Simulation summary

| Formula | Symmetry | lab value | Functional | Remark | Magnetic moment [μB per atom] |
|---|---|---|---|---|---|
| triclinic GaAl3O6 | P-1 | - | HSE06 hybrid DFT | - | 0.0 |
| CrPt8 | I4/mmm | - | r2SCAN meta-GGA | - | 0.3 |
| hcp Ho | P63/mmc | saturation moment per atom 10.34 μB (low-temperature saturation magnetization) | RPBE | 4f moments left out | 0.0 |
| monoclinic Gd(SeO4)Cl | C2/m | - | r2SCAN meta-GGA | - | 1.0 |
| orthorhombic TaPt | Pmma | - | r2SCAN meta-GGA | the magnetic order is undecided | 0.0 |
| orthorhombic Sr3In2O6 | Pmc2_1 | - | r2SCAN meta-GGA | - | 0.0 |
| orthorhombic HfTaP2 | Imm2 | - | r2SCAN meta-GGA | the magnetic order is undecided | 0.1 |
| monoclinic Sc2WMn3 | C2/m | - | r2SCAN meta-GGA | - | 0.0 |